As measured, CdSe (zincblende, F-43m) at ambient pressure has a hole mobility of 10 cm²/(V s) (intrinsic). As measured, CdSe (β, F-43m) at ambient pressure has an electron mobility of 500 cm²/(V s) (single crystal, 300 K, largest measured, nearly pure). PBEsol on HSE06 bands with spin–orbit coupling predicts that sphalerite-type CdSe (at 4 GPa) has a 300 K electron mobility averaged over x, y and z of 780.8 cm² V⁻¹ s⁻¹ and a one-third of the trace of the hole mobility tensor at 300 K of 63.15 cm² V⁻¹ s⁻¹. PBEsol on HSE06 bands with spin–orbit coupling predicts that Be2C [Fm-3m] has a 300 K electron mobility averaged over x, y and z of 2236 cm² V⁻¹ s⁻¹, an average electron mobility in the strained plane at 300 K of 2236 cm² V⁻¹ s⁻¹, an electron mobility perpendicular to the strained plane at 300 K of 2236 cm² V⁻¹ s⁻¹, a one-third of the trace of the hole mobility tensor at 300 K of 882.0 cm² V⁻¹ s⁻¹, an average hole mobility in the strained plane at 300 K of 882.0 cm² V⁻¹ s⁻¹ and a mobility of holes along the normal to the strained plane at T = 300 K of 882.0 cm² V⁻¹ s⁻¹. PBEsol on HSE06 bands with spin–orbit coupling gives zinc-blende BeSe [F-43m] (-2.4% uniaxial strain along [110]) a 300 K electron mobility averaged over x, y and z of 649.2 cm² V⁻¹ s⁻¹, a μ_e along the stress axis at 300 K of 570.9 cm² V⁻¹ s⁻¹, an average electron mobility perpendicular to the stress at 300 K of 688.4 cm² V⁻¹ s⁻¹, a one-third of the trace of the hole mobility tensor at 300 K of 455.3 cm² V⁻¹ s⁻¹, a μ_h along the stress axis at 300 K of 820.7 cm² V⁻¹ s⁻¹ and an average μ_h normal to the stress axis at 300 K of 272.6 cm² V⁻¹ s⁻¹. PBEsol on HSE06 bands with spin–orbit coupling gives rock salt CaTe [Fm-3m, cubic] (at 0.5 GPa) a 300 K electron mobility averaged over x, y and z of 101.1 cm² V⁻¹ s⁻¹ and a one-third of the trace of the hole mobility tensor at 300 K of 82.88 cm² V⁻¹ s⁻¹. PBEsol on HSE06 bands with spin–orbit coupling gives AlBP₂ [P3m1, trigonal] (-0.5% biaxial strain in the (11-20) plane) a 300 K electron mobility averaged over x, y and z of 706.3 cm² V⁻¹ s⁻¹, an average electron mobility in the strained plane at 300 K of 639.4 cm² V⁻¹ s⁻¹, an electron mobility perpendicular to the strained plane at 300 K of 840.1 cm² V⁻¹ s⁻¹, a one-third of the trace of the hole mobility tensor at 300 K of 344.4 cm² V⁻¹ s⁻¹, an average hole mobility in the strained plane at 300 K of 388.5 cm² V⁻¹ s⁻¹ and a mobility of holes along the normal to the strained plane at T = 300 K of 256.0 cm² V⁻¹ s⁻¹. Experiment gives InP (F-43m) an electron mobility of 5400 cm²/(V s) (300 K, handbook's upper value for pure samples) and a hole mobility of 0.015 m²/(V s) (zincblende, 298 K). PBEsol on HSE06 bands with spin–orbit coupling predicts that zinc blende InP has a 300 K electron mobility averaged over x, y and z of 3702 cm² V⁻¹ s⁻¹, an average electron mobility in the strained plane at 300 K of 3702 cm² V⁻¹ s⁻¹, an electron mobility perpendicular to the strained plane at 300 K of 3702 cm² V⁻¹ s⁻¹, a one-third of the trace of the hole mobility tensor at 300 K of 167.8 cm² V⁻¹ s⁻¹, an average hole mobility in the strained plane at 300 K of 167.8 cm² V⁻¹ s⁻¹ and a mobility of holes along the normal to the strained plane at T = 300 K of 167.8 cm² V⁻¹ s⁻¹. Experimentally, unstrained AlN (P63mc) has an electron mobility of 426 cm²/(V s). Experimentally, unstrained AlN (wurtzite, P63mc) has a hole mobility of 14 cm²/(V s) (300 K, intrinsic). PBEsol on HSE06 bands with spin–orbit coupling predicts that wurtzite AlN [P6₃mc, hexagonal] (+2.4% uniaxial strain along [1-100]) has a 300 K electron mobility averaged over x, y and z of 777.2 cm² V⁻¹ s⁻¹, a μ_e along the stress axis at 300 K of 937.3 cm² V⁻¹ s⁻¹, an average electron mobility perpendicular to the stress at 300 K of 697.2 cm² V⁻¹ s⁻¹, a one-third of the trace of the hole mobility tensor at 300 K of 74.78 cm² V⁻¹ s⁻¹, a μ_h along the stress axis at 300 K of 35.62 cm² V⁻¹ s⁻¹ and an average μ_h normal to the stress axis at 300 K of 94.35 cm² V⁻¹ s⁻¹. In experiments on unstrained CdTe (zincblende, F-43m), the electron mobility is 1050 cm²/(V s) (300 K, high purity) and the hole mobility is 104 cm²/(V s). PBEsol on HSE06 bands with spin–orbit coupling predicts that zinc blende CdTe [F-43m, cubic] (+3% uniaxial strain along [001]) has a 300 K electron mobility averaged over x, y and z of 1293 cm² V⁻¹ s⁻¹, a μ_e along the stress axis at 300 K of 1290 cm² V⁻¹ s⁻¹, an average electron mobility perpendicular to the stress at 300 K of 1295 cm² V⁻¹ s⁻¹, a one-third of the trace of the hole mobility tensor at 300 K of 135.6 cm² V⁻¹ s⁻¹, a μ_h along the stress axis at 300 K of 101.6 cm² V⁻¹ s⁻¹ and an average μ_h normal to the stress axis at 300 K of 152.5 cm² V⁻¹ s⁻¹.